With r2SCAN+rVV10, we obtain for IrI3 (No. 148) a hole effective mass in the ab plane of 1.1 m_0 and a hole eff. mass (c direction) of 4.0 m_0. With DFT (r2SCAN), we obtain for RbPd2H (No. 227) a density of states effective mass for electrons of 2.6 m_0, an effective conduction band density of states (300 K) of 1e+20 cm⁻³, an energy separation between the two lowest conduction bands of 1.59 eV, a hole mass of 0.93 m_0, a hole DOS mass m_dh of 7.3 m_0 and an effective valence band density of states (300 K) of 4.9e+20 cm⁻³. With r2SCAN with HSE06 band edges, we obtain for the point defect C_{P} in MgCuP (No. 62) a transition level ε(-/0) measured from the VBM of 0.01 eV and a transition level ε(-/0) measured down from the CBM of 0.48 eV. With r2SCAN+U, we obtain for Ni2FeAsO6 (No. 146) a net spin moment of 0.00 μB/atom. With DFT (r2SCAN), we obtain for LaIrCuAl5 (No. 44) a volume of 18.0 Å³ per atom. Calculations on the 119Sn Mössbauer spectrum of Ag5ZnSn (P4/mmm) with DFT (r2SCAN) yield a δ_IS (Sn, rel. to CaSnO3 or SnO2) of 2.08 mm/s, a Sn quadrupole splitting of 0.31 mm/s, a principal component of the electric field gradient at the tin site of -3.71 ×10²¹ V/m² and an EFG asymmetry parameter η at the Sn site of 0.00. With r2SCAN+rVV10, we obtain for Ba3V2O8 (01-12) deposited on CuInS2 (110) a work of separation of 0.854 J m⁻², a shortest interatomic distance across the interface of 2.12 angstrom and an interfacial dipole energy of -1.89 eV. Calculations on a random alloy of CuGaSe1.5Te0.5 (No. 122) with hybrid DFT (HSE06) yield a calculated band gap E_g of 1.24 eV. Calculations on La2HfCo9 (R-3m) with DFT (r2SCAN) yield a magnetisation μ_0M of 0.76 T and a spin polarization of the density of states at the Fermi level of -53 %. With DFT (r2SCAN), we obtain for W2Ni6Ru (No. 12) a volume of 12.0 Å³ per atom. With r2SCAN+U, we obtain for V6O7F5 (No. 1) a m_e* of 3.00 m_0. With DFT (r2SCAN), we obtain for the (20-1) surface of NaV3O8 (P21/m) a γ_surf of 0.43 J m⁻². Calculations on gamma-eucryptite (LiAlSiO4) with DFT (r2SCAN) yield an elastic stiffness C11 of 114 GPa, an elastic stiffness C12 of 46.8 GPa, an elastic stiffness C13 of 14.7 GPa, an elastic stiffness C22 of 170 GPa, an elastic stiffness C23 of 38.2 GPa and an elastic stiffness C33 of 99.9 GPa. With DFT (r2SCAN), we obtain for TaNb6Al (Cmmm) a shear modulus μ of 45.6 GPa, an E-modulus of 126 GPa, a Poisson coefficient of 0.38, a density of 8.97 g/cm3, a hydrostatic bulk modulus of 171 GPa and a Ranganathan–Ostoja-Starzewski anisotropy index of 0.15. With r2SCAN+rVV10 with HSE06 band edges, we obtain for the Ga (010)–MoSSe monolayer (Se side down) interface (remark: this method failed a lab check: a barrier's change between two contacts, against spectra) an electron injection barrier of 0.945 eV and a hole injection barrier of 1.002 eV. With DFT (PBEsol), we obtain for NbSbP2O10 (No. 99) (-0.8% (001) biaxial strain) an E(ε) − E(0) of 1.778 meV/atom and an average in-plane normal stress (+ tensile, − compressive) of -3.061 GPa. With DFT (r2SCAN), we obtain for MgIn2Ga3 (No. 15) a product of resistivity and electron mean free path along the least favourable axis of 12.1 ×10⁻¹⁶ Ω m². With r2SCAN+rVV10 with HSE06 band edges, we obtain for TiCoSb (100) on a Cu2ZnGeSe4 (001) substrate a ΔE_v (TiCoSb relative to Cu2ZnGeSe4) of -0.12 eV and a ΔE_c (TiCoSb relative to Cu2ZnGeSe4) of 0.49 eV. With hybrid DFT (HSE06), we obtain for ZnTe (F-43m) a calculated band gap E_g of 2.24 eV. Measurements on it find a band gap of 2.26 eV (cubic, 300 K). Calculations on Sc2Zn15Ga2 (No. 166) with DFT (r2SCAN) yield a principal component of the electric field gradient at the scandium site of 0.81 ×10²¹ V/m², an EFG asymmetry parameter η at the Sc site of 0.00, a Sc quadrupolar coupling constant C_Q (absolute value) of 4.30 MHz, a highest NQR transition frequency for Sc of 0.922 MHz, a principal component of the electric field gradient at the gallium site of -7.09 ×10²¹ V/m² and an EFG asymmetry parameter η at the Ga site of 0.00. With DFT (r2SCAN), we obtain for NASICON-type NaSn2(PO4)3 (No. 148) a high-frequency relative permittivity of 2.66, an ε_ion of 4.28, a refractive index of 1.63, a birefringence magnitude of 0.007, a reflectivity below the band gap of 0.057 and a high-frequency polarizability α_∞ of 20.2 Å³ per formula unit. Calculations on SiPN3 (No. 9) with DFT (r2SCAN) yield a total (electronic + ionic) dielectric constant of 7.7. Calculations on TiFeRhAl (No. 216) (for T = 600 K) with DFT (r2SCAN) yield a size of cubic forces relative to harmonic forces in per cent for classical thermal motion of 13, a four-phonon scattering as a percentage of all scattering of heat-carrying phonons of 9 and a tunnelling contribution as a percentage of thermal conductivity of 1. With MS2, we obtain for PbCu2O2 (No. 15) an a of 8.013 angstrom, a unit cell dimension b of 8.229 angstrom, a lattice parameter c of 6.043 angstrom and a unit cell parameter beta of 132.89 degrees. As measured, it has a = 8.223, b = 8.289, c = 6.015 Å (diffraction, on the paper's own axes). With r2SCAN+DMFT at 600 K with a fixed double counting, paramagnetic, we obtain for MnZn2As2 (No. 72) a DMFT gap in the paramagnetic phase of 0.0 eV, a largest instantaneous local magnetic moment along one axis from DMFT of 4.15 μB and a largest dynamically screened local magnetic moment along a single axis in the paramagnetic phase (DMFT) of 4.07 μB. With DSH, we obtain for TiSHBr (No. 160) a calculated smallest valence-to-conduction band gap at the same k-point of 2.503 eV and a median energy of optical transitions of 5.424 eV. Calculations on Al substituting for Pt in Zr4PtAg (P4/mmm) (1 in 4) with hybrid DFT (HSE06) yield a density of states within about 0.4 eV of the Fermi energy of 0.453 states/eV per atom. With hybrid DFT (HSE06), we obtain for CuHg2AlS4 (No. 82) a calculated direct band gap of 1.38 eV, a calculated electronic band gap E_g with SOC included of 1.37 eV, a density of 5.86 g/cm3 and a formation energy with respect to competing phases of 7 meV/atom. Calculations on Si (100) on a Sr4As2O (001) substrate with r2SCAN+rVV10 with HSE06 band edges yield a ΔE_v (Si relative to Sr4As2O) of 0.31 eV and a ΔE_c (Si relative to Sr4As2O) of -0.32 eV. With PET-OMat-S (machine-learned potential), we obtain for Cd2HgSnS4 (Pmm2) a formation enthalpy of -0.38 eV/atom. With DD-RSH-CAM, we obtain for the point defect Mg_{Ac} in AcBi3S6 (No. 11) a transition level ε(-/+) measured from the VBM of 0.91 eV and a transition level ε(-/+) measured down from the CBM of 1.19 eV. With hybrid DFT (HSE06), we obtain for LiCoPO4 (No. 15) a max. abs. magnetic moment per Co atom (within atomic spheres) of 2.63 μB. Experiment gives LiCoPO4 (olivine, Pnma) an ordered moment of 3.35 μB (for Co).